How well do first-principles methods describe skutterudite CoSb3?

### Density
| source | value | notes |
|---|---|---|
| PBE | 7.44 g/cm³ | calculated |
| r²SCAN | 7.59 g/cm³ | calculated |
| r2SCAN+rVV10 | 7.66 g/cm³ | calculated |
| PBEsol | 7.768 g/cm³ | calculated |
| measured | 7.64 g/cm³ | skutterudite, 298 K, X-ray density |
| measured | 7.63 g/cm³ | skutterudite, single crystal, X-ray density from cell constant, single-crystal X-ray diffraction |

### Lattice constant a
| source | value | notes |
|---|---|---|
| rVV10 | 9.221 Å | calculated |
| r2SCAN0 | 8.99 Å | calculated |
| PBE+U | 9.112 Å | calculated |
| PBEsol | 8.986 Å | calculated |
| PBE0 | 9.003 Å | calculated |
| optB88-vdW | 9.135 Å | calculated |
| LDA | 8.916 Å | calculated |
| BEEF-vdW | 9.185 Å | calculated |
| AM05 | 8.975 Å | calculated |
| HSE06 | 9.006 Å | calculated |
| MS2 | 9.018 Å | calculated |
| PBE | 9.111 Å | calculated |
| rev-vdW-DF2 | 9.079 Å | calculated |
| vdW-DF2 | 9.467 Å | calculated |
| measured | 9.037 Å | skutterudite |
| measured | 9.034 Å | skutterudite, 298 K |
| measured | 9.036 Å | skutterudite, ceramic, powder X-ray diffraction |
| measured | 9.041 Å | skutterudite, single crystal, single-crystal X-ray diffraction |

### Highest zone-center phonon (calculated without LO-TO splitting)
| source | value | notes |
|---|---|---|
| HSE06 | 283 cm⁻¹ | calculated |
| PET-OMAD, harmonic, on a structure that the potential relaxed and DFT didn't | 270 cm⁻¹ | calculated |
| optB86b-vdW | 265 cm⁻¹ | calculated |
| PET-OMat-S (machine-learned potential) | 254.7 cm⁻¹ | calculated |
| PBE+U | 261 cm⁻¹ | calculated |
| r²SCAN | 267.9 cm⁻¹ | calculated |
| PBE | 258 cm⁻¹ | calculated |
| LDA | 281 cm⁻¹ | calculated |
| BLYP | 225 cm⁻¹ | calculated |
| PET-MAD, harmonic, on a structure that the potential relaxed and DFT didn't | 263 cm⁻¹ | calculated |
| PBE0 | 285 cm⁻¹ | calculated |
| PBEsol | 275 cm⁻¹ | calculated |
| MS2 | 283 cm⁻¹ | calculated |
| vdW-DF3-opt2 | 263 cm⁻¹ | calculated |
| measured | 275 cm⁻¹ | skutterudite, infrared-active Fu mode, far-infrared reflection |

### Mean speed of sound
| source | value | notes |
|---|---|---|
| r2SCAN+rVV10 | 3.26 km/s | calculated |
| r²SCAN | 3.26 km/s | calculated |
| measured | 2.93 km/s | pulse echo |
| measured | 2.934 km/s | - |

### Formation energy
| source | value | notes |
|---|---|---|
| r2SCAN0 | -0.067 eV/atom | calculated |
| HSE06, corrected for spin-orbit coupling | -0.121 eV/atom | calculated |
| HSE06 | -0.125 eV/atom | calculated |
| HSE06+D3 | -0.182 eV/atom | calculated |
| r2SCAN+rVV10, corrected for spin-orbit coupling | -0.148 eV/atom | calculated |
| PBE+D3 | -0.209 eV/atom | calculated |
| revPBE+D3 | -0.212 eV/atom | calculated |
| r²SCAN | -0.142 eV/atom | calculated |
| PBE | -0.179 eV/atom | calculated |
| PBEsol | -0.223 eV/atom | calculated |
| HSEsol | -0.173 eV/atom | calculated |
| LDA | -0.246 eV/atom | calculated |
| r2SCAN+rVV10 | -0.152 eV/atom | calculated |
| PBE0 | -0.139 eV/atom | calculated |
| measured | -15 kcal/mol, or -0.163 eV/atom | formation enthalpy, 298 K |
| measured | -67 kJ/mol, or -0.174 eV/atom | formation enthalpy, skutterudite |
| measured | -66 kJ/mol, or -0.17 eV/atom | formation enthalpy, 298 K, thermochemical tables |

### Debye temperature
| source | value | notes |
|---|---|---|
| revPBE | 314 K | calculated |
| HSE06+D3 | 361 K | calculated |
| r²SCAN | 339 K | calculated |
| rev-vdW-DF2 | 322 K | calculated |
| optB88-vdW | 316 K | calculated |
| vdW-DF-cx | 328 K | calculated |
| LDA | 338 K | calculated |
| PBEsol | 332 K | calculated |
| MS2 | 335 K | calculated |
| PBE0 | 351 K | calculated |
| BLYP | 300 K | calculated |
| r2SCAN+D4 | 342 K | calculated |
| PBE | 319 K | calculated |
| HSE06 | 348 K | calculated |
| measured | 307 K | from the speed of sound |